DFT-r2SCAN predicts that Sc5Ge2Sb (I4/mcm) has a density of states at the Fermi energy including spin-orbit interaction of 0.67 per eV per atom. DFT-r2SCAN gives the (110) surface of Zr3In (Pm-3m) (ending in half a plane of ZrIn over 2 Zr) a vertical relaxation of surface zirconium (negative towards the centre of the slab) of -0.19 Å and a vertical relaxation of surface indium (negative towards the centre of the slab) of -0.01 Å. DFT-r2SCAN gives BaAu2ZnIn (I-4m2, tetragonal) a 400–700 nm absorption cross section per volume of a sphere in water in the small-particle limit of 24 μm²/μm³ and a 700–1350 nm absorption cross section per volume of a sphere in water in the small-particle limit of 5.1 μm²/μm³. r2SCAN+rVV10 predicts that La2H2ICl3 (P3m1, trigonal) has a La–H nearest-neighbor distance of 2.36 Å, a La–Cl nearest-neighbor distance of 2.93 Å and a H–I nearest-neighbor distance of 3.22 Å. DFT-r2SCAN predicts that TiNb2C2 (Immm, orthorhombic) has a softest optical mode frequency at q = 0 (negative if unstable) of 200.0 cm⁻¹. r2SCAN+rVV10 predicts that CsK2OCl (P4/mmm) has a mn* parallel to the (001) plane of 0.46 m₀ and an electron effective mass along the c axis of 0.42 m₀. HSE06 with spin–orbit coupling predicts that mobile electrons in La2MgPdO6 (P2_1/c, monoclinic) has a Seebeck coefficient S at T = 600 K and doping concentration 1e+18 cm⁻³ of -729 μV K⁻¹, a Seebeck coefficient S at T = 600 K and doping concentration 1e+19 cm⁻³ of -531 μV K⁻¹, a Seebeck coefficient S at T = 600 K and doping concentration 1e+20 cm⁻³ of -334 μV K⁻¹ and a Seebeck coefficient S at T = 600 K and doping concentration 1e+21 cm⁻³ of -149 μV K⁻¹. DFT-r2SCAN gives NdPdP (P63/mmc) a volume per atom of 20.2 Å³ per atom. Experimentally, it has a volume of 19.54 Å³/atom (293 K, diffraction). r2SCAN+rVV10 gives Hf3Te4 (P6_3/m, hexagonal) an elastic modulus c11 of 87.1 GPa, an elastic modulus c12 of 37.4 GPa, an elastic modulus c13 of 39.6 GPa, an elastic modulus c33 of 95.7 GPa and an elastic modulus c44 of 49.6 GPa. DFT-r2SCAN predicts that monoclinic Rb2KYF6 has an electron effective mass at 7° from the normal to the ab plane of 0.54 m₀ and a conduction-band effective mass normal to that direction of 0.55 m₀. GW (G0W0 from r2SCAN) gives CuIn5Se4S4 (P-42m, tetragonal) a Z_VBM of 0.66 and a spectral weight of the quasiparticle peak at the CBM of 0.76. DFT-r2SCAN predicts that KThP3O10 (P2_12_12_1, orthorhombic) has a number of electrons in occupied 3p states per P atom of 1.1, a centre of gravity of the occupied P 3p states with respect to the top of the valence band of -5.24 eV, a number of electrons in occupied 2p states per O atom of 4.9 and a centre of gravity of the occupied O 2p states with respect to the top of the valence band of -2.71 eV. DFT-r2SCAN gives LaCuTeS (P2_1/c, monoclinic) an elastic modulus c44 of 40.3 GPa, an elastic modulus c55 of 29.8 GPa, an elastic modulus c66 of 40.6 GPa, an elastic modulus c15 of -0.8 GPa, an elastic modulus c25 of -0.7 GPa and an elastic modulus c35 of -5.7 GPa. DFT-HSE06 gives Ge incorporated on the P sublattice (site 2 of 2) in MgCu2P2O8 (P1, triclinic) (1/8 substitution) a theoretical widest DOS gap near the Fermi level EF of 1.819 eV, a theoretical energy gap between occupied and unoccupied states of 1.819 eV, a net magnetic moment of the simulation cell (spin only) of 1 μ_B and a maximum atom-resolved spin moment of 0.802 μ_B. DFT-HSE06 gives Pb incorporated on the Sn sublattice (site 1 of 5) in Sn5Ge5Si6 (P1, triclinic) (1/10 substitution) a theoretical energy gap between occupied and unoccupied states of 0.150 eV. DFT-r2SCAN predicts that Y2NpPuO8 (Pmmm, orthorhombic) has a m*_DOS (electrons) of 3.1 m₀, a conduction-band effective DOS at 300 K of 1.4e+20 cm^-3, a gap to the next-higher conduction band in the same spin channel of 0.01 eV, an energy separation to the opposite-spin conduction band minimum of 0.82 eV, an effective mass (holes) of 1.2 m₀ and a hole DOS effective mass of 1.7 m₀. DFT-r2SCAN predicts that HfFeRuSn (F-43m, cubic) has a Fe–Sn nearest-neighbor distance of 2.74 Å, a Hf–Fe nearest-neighbor distance of 2.74 Å and a Hf–Ru nearest-neighbor distance of 2.74 Å. r2SCAN+rVV10 with HSE06 band edges gives F on S's site in WMoS4 (P-3m1) (site 2d at 1/3 2/3 0.31, in the growth that favours it most) a defect formation enthalpy with the Fermi energy at midgap of 1.41 eV. r2SCAN with HSE06 band edges gives H in an interstitial position in Ba3Ti2O7 (Fmm2, orthorhombic) (under the most favorable growth conditions for the defect) a formation energy at the VBM for charge state +1 of -1.58 eV and a formation energy at the VBM for charge state -1 of 4.98 eV. r2SCAN+rVV10 gives RbLiCdS2 (C2/m, monoclinic) a m*_DOS (electrons) of 0.30 m₀, a conduction-band effective DOS at 300 K of 4.2e+18 cm^-3, an energy offset of the second conduction band from the first of 1.42 eV, an effective mass (holes) of 1.3 m₀, a hole DOS effective mass of 2.6 m₀ and an effective DOS Nv (T = 300 K) of 1e+20 cm^-3. DFT-r2SCAN predicts that Ag5Al2F12 (C2/m, monoclinic) has a mean Ag on-site force constant of 86 N/m, a mean Al on-site force constant of 373 N/m and a mean F on-site force constant of 119 N/m. PET-OMAD-S (machine-learned potential) predicts that BaSrNCl (R3m, rhombohedral) has a formation energy of -1.46 eV atom⁻¹. DFT-r2SCAN predicts that NbV2Au2 (I4/mmm) has a density of states at the Fermi energy including spin-orbit interaction of 0.61 per eV per atom. r2SCAN+U+rVV10 predicts that NaCu2RuCl8 (P-1, triclinic) has a number of electrons in occupied 3d states per Cu atom of 9.6, a centre of gravity of the occupied Cu 3d states with respect to the top of the valence band of -2.72 eV, a number of electrons in occupied 4d states per Ru atom of 6.3, a centre of gravity of the occupied Ru 4d states with respect to the top of the valence band of -3.57 eV, a number of electrons in occupied 3p states per Cl atom of 5.4 and a centre of gravity of the occupied Cl 3p states with respect to the top of the valence band of -3.14 eV. DFT-r2SCAN predicts that the (111) surface of CoTh3Te2 (Cmcm) has a vacuum work function of 3.05 eV. DFT-HSE06 predicts that Ti2W (I4/mmm, tetragonal) (+1.5% (001) biaxial strain) has a volume per atom of 16.7 Å³ per atom. DFT-r2SCAN gives Ni2SbTe (P-6m2, hexagonal) a volume per atom of 17.7 Å³ per atom. r2SCAN+rVV10 gives C11H14ClNO (P-1, triclinic) an average electron effective mass of 4.00 m₀. r2SCAN+rVV10 gives the rhodium ditelluride–ML tin selenide interface an unrelaxed work of separation W_sep of 0.422 J/m2, an interlayer distance of 3.18 Å, a contact work function of 5.19 eV and a vacuum level change (sheet-covered minus bare surface) of -0.529 eV. r2SCAN+rVV10 predicts that a-Te56Sb23Ge21 (remark: a learned potential made the glass; this method failed its lab check; its conductivities tend to be low) has a κAF(300 K) of 0.165 W m-1 K-1 and a thermal diffusivity D at T = 300 K of 0.136 mm²/s. r2SCAN and r2SCAN+rVV10 predicts that SeF (P1, triclinic) (remark: signs depend on the cell's orientation) has a 33 component of the linear electro-optic tensor r of -7.76 pm/V, a 51 component of the linear electro-optic tensor r of -4.38 pm/V, a 21 component of the linear electro-optic tensor r of 4.01 pm/V, a 13 component of the linear electro-optic tensor r of -3.68 pm/V, a 62 component of the linear electro-optic tensor r of 3.38 pm/V and a 61 component of the linear electro-optic tensor r of 3.32 pm/V. HSE06@PBE gives WSSe (P-3m1) a theoretical VBM–CBM gap of 1.29 eV. In experiments on WSSe (P3m1), the optical gap is 1.9 eV (film, 1 layer, 0 K, photoluminescence).